[lab-measured] YAsO4 (I41/amd, Z = 4, single crystal, single-crystal X-ray diffraction): volume of the unit cell = 312 Å³